Computed values

BaFe3O6 in C2/m was studied in r2SCAN, where its computed minimum vertical gap between the valence and conduction bands equals 0.92 eV.

NaCl-type LiI was studied in HSE06, where its computed minimum vertical gap between the valence and conduction bands equals 5.40 eV. In the lab, it shows a band gap of 6.1 eV (NaCl structure).

Within HSE06, triclinic Hg3Ta2O2F8 in #2 is found to have a computed minimum vertical gap between the valence and conduction bands of 2.24 eV.

Within HSE06, cubic Ba2AlSbO6 in #225 is found to have a computed minimum vertical gap between the valence and conduction bands of 3.27 eV.

Within r2SCAN+rVV10, monoclinic Ba2Cu2ThTe5 in #8 is found to have a computed minimum vertical gap between the valence and conduction bands of 0.62 eV.

rhombohedral MgBeW2N4 in #160 was studied in B3LYP, where its computed minimum vertical gap between the valence and conduction bands equals 1.34 eV and its mass density equals 9.99 g/cm^3.

Within r2SCAN+U, monoclinic CdNi2F7 in #15 is found to have a computed minimum vertical gap between the valence and conduction bands of 0.76 eV.

Within HSE06, rhombohedral Sr2TeI2 in #166 is found to have a computed minimum vertical gap between the valence and conduction bands of 4.13 eV.

Within HSE06, SrSn3S4 in R3m is found to have a computed minimum vertical gap between the valence and conduction bands of 1.28 eV.

rhombohedral Na3YF6 in #146 was studied in LDA, where its computed minimum vertical gap between the valence and conduction bands equals 6.72 eV.

tetragonal CsSnBr3 in #127 was studied in r2SCAN+rVV10, where its computed minimum vertical gap between the valence and conduction bands equals 0.64 eV.

Within r2SCAN0, monoclinic RbNaZrF6 in #12 is found to have a computed minimum vertical gap between the valence and conduction bands of 9.66 eV, a mass density of 4.19 g/cm^3 and an energy relative to competing phases of 34 meV per atom.

Within HSE06, trigonal Li2SrTiO4 in #152 is found to have a computed minimum vertical gap between the valence and conduction bands of 6.15 eV, a mass density of 3.60 g/cm^3 and an energy relative to competing phases of -15 meV per atom.

tetragonal RbGdTiO4 in #129 was studied in PBE, where its computed minimum vertical gap between the valence and conduction bands equals 2.28 eV.

rhombohedral LaCu3Se3 in #148 was studied in r2SCANh, where its computed minimum vertical gap between the valence and conduction bands equals 2.09 eV and its mass density equals 6.32 g/cm^3.

tetragonal ScSb2O4Cl in #123 was studied in HSE06, where its computed minimum vertical gap between the valence and conduction bands equals 2.51 eV.

rhombohedral TlAlO2 in #155 was studied in HSE06, where its computed minimum vertical gap between the valence and conduction bands equals 3.76 eV.

orthorhombic CdGaPS in #31 was studied in HSE06, where its computed minimum vertical gap between the valence and conduction bands equals 2.14 eV, its mass density equals 4.49 g/cm^3 and its energy relative to competing phases equals 29 meV per atom.

Within PBE, LiNbO3 in Pnma is found to have a computed minimum vertical gap between the valence and conduction bands of 3.27 eV. Experiment gives LiNbO3 (R3c) a smallest direct gap of 4.3 eV (single crystal, 298 K, direct transition).

tetragonal TlAlSi2S6 in #140 was studied in HSE06, where its computed minimum vertical gap between the valence and conduction bands equals 3.66 eV.

Within HSE06, NaGdSiS4 in P21 is found to have a computed minimum vertical gap between the valence and conduction bands of 3.90 eV and a mass density of 3.43 g/cm^3.

Within HSE06, orthorhombic Cs3PdF5 in #62 is found to have a computed minimum vertical gap between the valence and conduction bands of 4.17 eV.

zavaritskite (BiOF) was studied in HSE06, where its computed minimum vertical gap between the valence and conduction bands equals 4.53 eV. As measured, BiOF (P4/nmm) has a band gap of 3.4 eV.

Within r2SCANh, MgO is found to have a computed minimum vertical gap between the valence and conduction bands of 6.64 eV and a mass density of 3.63 g/cm^3. Experimentally, it has a band gap of 7.8 eV and a density of 3.58 g/cm³ (magnesia).

Within HSE06, 2H-CuAlO2 in #194 is found to have a computed minimum vertical gap between the valence and conduction bands of 3.94 eV.

Within r2SCAN, orthorhombic K3InSbAs in #26 is found to have a computed minimum vertical gap between the valence and conduction bands of 0.30 eV.

Within r2SCAN, tetragonal Li2LuScO4 in #119 is found to have a computed minimum vertical gap between the valence and conduction bands of 4.36 eV.

cubic LiCaSb in #216 was studied in HSE06, where its computed minimum vertical gap between the valence and conduction bands equals 1.98 eV, its mass density equals 3.78 g/cm^3 and its energy relative to competing phases equals 173 meV per atom.

Within HSE06, monoclinic Ga2Se2S in #9 is found to have a computed minimum vertical gap between the valence and conduction bands of 2.68 eV.

Within HSE06, tetragonal K2ZnSiSe4 in #82 is found to have a computed minimum vertical gap between the valence and conduction bands of 3.30 eV.

Within rev-vdW-DF2, CaI2 in P-3m1 is found to have a computed minimum vertical gap between the valence and conduction bands of 4.07 eV.

Within HSE06, ZrSeS in P-3m1 is found to have a computed minimum vertical gap between the valence and conduction bands of 2.01 eV.